Computed values

r²SCAN0 gives Na2LaBiTeS3 in Pm a calculated smallest direct gap of 3.514 eV.
DD-r²SCANH predicts that Zn2HgCaTe4 in #82 has a calculated smallest direct gap of 1.711 eV.
HSE gives ZrTeF2 in Pmmn a calculated smallest direct gap of 1.107 eV and a median energy of the optical transitions of 4.106 eV.
DD-r²SCANH gives zinc-blende BeSe in F-43m a calculated smallest direct gap of 5.954 eV. In experiments on BeSe (F-43m), the smallest direct gap is 5.5 eV (zincblende, direct gap at zone centre).
HSE gives NbTaSr2F14 in #6 ((001) biaxial strain, ε = +0.75%) a calculated smallest direct gap of 6.988 eV.
AM05 gives AlGa5As6 in #157 a calculated smallest direct gap of 0.732 eV.
GGA-PBEsol gives NaYSSe in R3m a calculated smallest direct gap of 2.691 eV.
HSE gives the AlGaAsSb (11-20) surface in #160 (film thickness 8.4 Å) a calculated smallest direct gap of 1.821 eV.
N12-SX predicts that a sheet of AlGaSeS in #156 (1 layer thick) has a calculated smallest direct gap of 3.596 eV.
HISS gives the barytocalcite CaBaC2O6 (010) surface (film thickness 5.2 Å) a calculated smallest direct gap of 6.396 eV.
GGA-PBEsol predicts that chalcopyrite InLiSe2 has a calculated smallest direct gap of 1.602 eV. Experiment gives InLiSe2 (orthorhombic, Pna21) a band gap of 2.86 eV (direct).
evGW@r²SCAN gives ordered Mg0.5Zn0.5O in #122 (+1.5% biaxial strain in (001), no Poisson relaxation) a calculated smallest direct gap of 4.907 eV. As measured, Mg0.5Zn0.5O (alloy, P63mc) has a band gap of 4.5 eV (film).
DD-r²SCANH predicts that MgAs2O6 in P-31m (-2.4% uniaxial strain along [11-20], other dimensions held) has a calculated smallest direct gap of 7.661 eV.
rev-vdW-DF2 predicts that α-HgS (remark: doubtful: two programs disagree under rev-vdW-DF2) has a calculated smallest direct gap of 1.343 eV. In experiments on it, the band gap is 2.0 eV (red form).
HSE predicts that Cd2Cu4Ge2SeSTe6 in #8 ((001) biaxial strain, ε = -1.5%) has a calculated smallest direct gap of 0.810 eV, an energy relative to the unstrained cell of 5.087 meV/atom and a mean in-plane stress, positive in tension of -1.894 GPa.
HSE gives Lu2Ba3O6 in #139 a calculated smallest direct gap of 3.892 eV.